Task: estimate the r²SCAN+D3(BJ) result for BaO10 (space group P4/mmm).
Answer: lattice constant a 6.088 Å, lattice constant c 5.098 Å, density 2.613 g/cm³, mean distance to the nearest neighbour 1.375 Å and mean distance from Ba to its 8 nearest neighbours 2.635 Å

Measurements on Li2WO4 (R-3) find a = 14.376, c = 9.616 Å (powder X-ray diffraction).
Q: What does HSE06 give for Li2WO4-I?
A: The lattice constant a is 14.406 Å.

Q: What does r2SCAN give for Y2CuSe (space group Cmcm)?
A: The lattice constant a is 3.966 Å, the lattice constant b is 22.72 Å, the lattice constant c is 4.087 Å, the density is 5.777 g/cm³, the mean distance to the nearest neighbour is 2.821 Å and the shortest distance between two atoms is 2.654 Å.

Q: What does r²SCAN+D3(BJ) give for CuAu-ordered CuAlSe2 (space group P-4m2)?
A: The lattice constant a is 3.862 Å and the lattice constant c is 5.656 Å.

Q: What does r2SCAN give for the Zr_Ni defect (14-fold site) in hexagonal nickel germanide Ni2Ge (space group P63/mmc) (1 in 24)?
A: The lattice constant a is 4.003 Å, the lattice constant c is 5.154 Å, the mean distance from the doped site to its 14 nearest neighbours is 2.714 Å and the change in volume per atom is 3.572 %.

In experiments on HfPdSn (F-43m) at ambient pressure, a = 6.299 Å (diffraction).
Task: estimate the r2SCAN result for half-Heusler HfPdSn (space group F-43m) (at 0.5 GPa).
Answer: lattice constant a 6.310 Å, density 10.67 g/cm³, mean distance to the nearest neighbour 2.733 Å, shortest distance from Pd to its first shell of neighbours 2.733 Å, longest distance from Pd to its first shell of neighbours 2.733 Å and change in volume -0.361 %

Task: estimate the PBEsol result for triclinic lithium tin chloride LiSn2Cl5 (space group P1) (+1% biaxial strain in the (001) plane).
Answer: lattice constant a 5.594 Å, lattice constant b 6.569 Å, lattice constant c 6.778 Å, density 3.224 g/cm³, mean distance to the nearest neighbour 2.549 Å and shortest distance from Cl to its first shell of neighbours 2.444 Å

Task: estimate the PBEsol result for MnCo5Al4 (space group P4/mmm) (at 5 GPa).
Answer: lattice constant a 2.803 Å, lattice constant c 13.97 Å, density 6.926 g/cm³, mean distance to the nearest neighbour 2.419 Å and mean distance from the Mn site to its 8 nearest neighbours 2.403 Å